Simulation summary

r2SCAN gives La12ZnSi5 (space group Immm) a 5d orbital population per La atom (occupied states) of 2.2, an occupied La 5d band centre relative to E_F of -1.37 eV, a 4f orbital population per La atom (occupied states) of 0.1, an occupied La 4f band centre relative to E_F of -1.10 eV, a 3d orbital population per Zn atom (occupied states) of 9.9 and an occupied Zn 3d band centre relative to E_F of -6.68 eV.
r2SCAN predicts that RbH3P2O6 (space group P-1) has an electron effective mass m_n* (density of states) of 3.4 mₑ, a N_C (300 K) of 1.6e+20 per cm³, a CB1–CB2 separation of 0.11 eV, a hole eff. mass of 13 mₑ, a m_dh* of 15 mₑ and an effective density of states in the valence band at 300 K of 1.5e+21 per cm³.
LDA (VWN) gives Cd3PbSe4 (space group Pmmm) an average DOS within approximately ±0.2 eV of the Fermi level of 0.138 states/eV per atom.
r2SCAN gives zinc aluminate spinel (space group Fd-3m) (remark: without LO-TO splitting) a top zone-centre optical mode of 781 cm^-1. Experimentally, it has a highest zone-centre phonon of 758 cm⁻¹ (single crystal, Raman).
PBEsol gives Cs2Na2HgAs2 (space group R-3m) a volume per atom of 37.1 Å^3/atom.
r2SCAN+U predicts that BaFe3(PO4)3(010) surface (space group Imma) (terminated by a half-occupied layer of O over a half-occupied layer of BaPO2, a half-occupied layer of O and FeO2) has a local magnetic moment of the topmost Fe atoms of 3.40 μB.
r2SCAN gives MgCdZn4Te6 (space group P1) a length of lattice vector a of 4.404 angstrom, a cell parameter along the b axis of 8.852 angstrom and a c lattice constant of 9.877 angstrom.
r2SCAN gives SrIn2Sn2 (space group P-3m1) an absolute value of the nuclear quadrupole coupling constant of indium of 57.5 MHz, an In NQR frequency ν_NQR (highest line) of 9.58 MHz, a Sn-site V_zz of -2.79 ×10²¹ V/m² and an EFG asymmetry parameter η at the Sn site of 0.00.
r2SCAN with spin–orbit coupling gives bromine(I) chloride (space group Cmcm) a S (undoped, τ ∝ 1/DOS, 900 K) of 475 μV K⁻¹.
HSE06 with spin–orbit coupling predicts that holes in LiC5H3O2N4·2H2O (space group P1) (remark: The holes are so heavy that they may hop rather than move in bands, which the calculation assumes) has an absolute Seebeck coefficient S(T = 600 K) at doping level N = 1e+18 cm⁻³ of 774 μV K⁻¹, an absolute Seebeck coefficient S(T = 600 K) at doping level N = 1e+19 cm⁻³ of 575 μV K⁻¹, an absolute Seebeck coefficient S(T = 600 K) at doping level N = 1e+20 cm⁻³ of 377 μV K⁻¹ and an absolute Seebeck coefficient S(T = 600 K) at doping level N = 1e+21 cm⁻³ of 176 μV K⁻¹.
r2SCAN gives AgAlTe2 (space group I-42d) a Fröhlich binding energy for holes of 11 meV and an electron Fröhlich polaron binding energy of 6 meV.
r2SCAN+rVV10 predicts that amorphous titanium lanthanum oxide (Ti0.88La0.12O1.94) (remark: a learned potential made the glass) has a minimum thermal conductivity κ_min at 300 K from the Cahill model of 1.1 W/(m·K), a high-temperature limit of the Cahill-Pohl minimum thermal conductivity of 1.4 W/(m·K), a longitudinal speed of sound of 6.28 km/s and a transverse elastic wave velocity of 3.26 km/s.
r2SCAN predicts that Fr3Ag2F6 (space group I4/mmm) has a net magnetic moment μ of 0.00 μB per atom.
r2SCAN+rVV10 with HSE06 band edges predicts that Ba4As2O(001) covered by rhombohedral InSe(0001) has a valence-band edge of InSe above that of Ba4As2O of -0.793 eV and a conduction-band edge of InSe above that of Ba4As2O of -0.801 eV.
HSE06 predicts that Co2Pt (space group Cmcm) (moments aligned ↑↑↓↓) has a calculated band gap of 0.00 eV.
r2SCAN gives NaRh2GeAs (space group I4mm) an interband ε_2 at 0.5 eV of 21, an interband ε_2 at 0.75 eV of 24, an interband ε_2 at 1 eV of 18, an interband ε_2 at 1.25 eV of 17, an interband ε_2 at 1.5 eV of 13 and an interband ε_2 at 2 eV of 16.
r2SCAN gives Li2CaCdSb2 (space group Pmc21) a Ca-site V_zz of -0.52 ×10²¹ V/m², an EFG asymmetry parameter η at the Ca site of 0.88, an absolute value of the nuclear quadrupole coupling constant of calcium of 0.512 MHz, a Ca NQR frequency ν_NQR (highest line) of 0.101 MHz, a Cd-site V_zz of 5.40 ×10²¹ V/m² and an EFG asymmetry parameter η at the Cd site of 0.85.
SevenNet-0 (machine-learned potential) predicts that BaRh2Ga3 (space group P6/mmm) has a lowest zone-centre optic mode frequency (negative when imaginary) of 50.32 cm^-1.
r2SCAN predicts that Ca2IrPt3Sn4 (space group P-4m2) has a hyperbolic window width of 0.00 eV and a mean imaginary dielectric constant ε₂ due to interband transitions at wavelengths of 800 to 2500 nm of 36.
r2SCAN with spin–orbit coupling gives holes in Mg2SnSiAs4 (space group I-4) a peak thermoelectric power factor per relaxation time at 300 K for a thermopower magnitude of 100 μV/K or more of 12 ×10¹⁰ W/(m K² s).
HSE06 gives CaRhF6 (space group R-3) a calculated E_g (direct) of 2.36 eV.
r2SCAN gives MgAu2Zn3 (space group Immm) a plasma frequency ω_p of 6.46 eV, a square root of the mean-square Fermi velocity of 9.53 ×10⁵ m/s, a ρ_0 × λ of 12.1 ×10⁻¹⁶ Ω m², a lowest free-carrier plasma energy of 5.95 eV, a maximum Drude plasma frequency of 6.81 eV and an electrical resistivity times electron mean free path (ρ·λ) for transport along the best axis of 11.1 ×10⁻¹⁶ Ω m².
r2SCAN gives Mn4InGeC2 (space group P-6m2) a net magnetic moment μ of 0.00 μB per atom.
r2SCAN gives NaZrS2 (space group R-3m) (remark: metallic, and in good metals electrons carry most of the heat) a bulk/shear modulus ratio of 1.57, a P-wave velocity V_P of 5.67 km/s, a S-wave velocity V_S of 3.33 km/s, a Debye sound velocity v_D of 3.69 km/s, a Debye temp. of 406 K and a minimal lattice thermal conductivity (k_min) of 0.94 W/(m·K).
r2SCAN+rVV10 gives BaSr2CaTe4 (space group P2/m) (at 300 K) a lattice thermal conductivity along the a axis of 4.3 W/(m·K), a lattice contribution to the b-axis thermal conductivity of 4.8 W/(m·K) and a lattice thermal conductivity along the c axis of 4.5 W/(m·K).
r2SCAN predicts that Pb4VO5(BO3) (space group P21/c) has a m_e*[010] of 3.6 mₑ, an effective mass of electrons at an angle of 4° to the normal of the (100) plane of 5.3 mₑ and an electron effective mass m_e* at 4° from c of 7.4 mₑ.
r2SCAN with HSE06 band edges predicts that a S monovacancy (V_S) in CuAlSeS (space group I212121) has a spectral width of the emission at T = 300 K (h⁺ capture, initial q = -1) of 0.27 eV.
r2SCAN predicts that SrNp2N4 (space group I41/amd) has an effective density of states in the valence band at 300 K of 1.1e+20 per cm³, a ΔE to next VB (same spin) of 0.00 eV and an energy spacing ΔE between the α- and β-spin valence-band tops of 1.14 eV.
r2SCAN gives YNb3Fe8 (space group P3m1) an Y-site V_zz of 0.31 ×10²¹ V/m² and an EFG asymmetry parameter η at the Y site of 0.00.
r2SCAN gives SrCaGe3 (space group Cmcm) a wavelength of the dip in R(λ) of 480 nm and a reflectance at the dip of 39 %.
r2SCAN gives BaRu2Ge2B (space group P4/mmm) a B-site V_zz of 1.89 ×10²¹ V/m², an EFG asymmetry parameter η at the B site of 0.00, an absolute value of the nuclear quadrupole coupling constant of boron of 1.85 MHz and a B NQR frequency ν_NQR (highest line) of 0.927 MHz.
HSE06 predicts that a native K interstitial (K_i) in potassium orthostannate (space group P-1) has a (+1/0) thermodynamic transition level above the valence band edge of 3.89 eV and a donor ionization energy (+1/0) of 0.12 eV.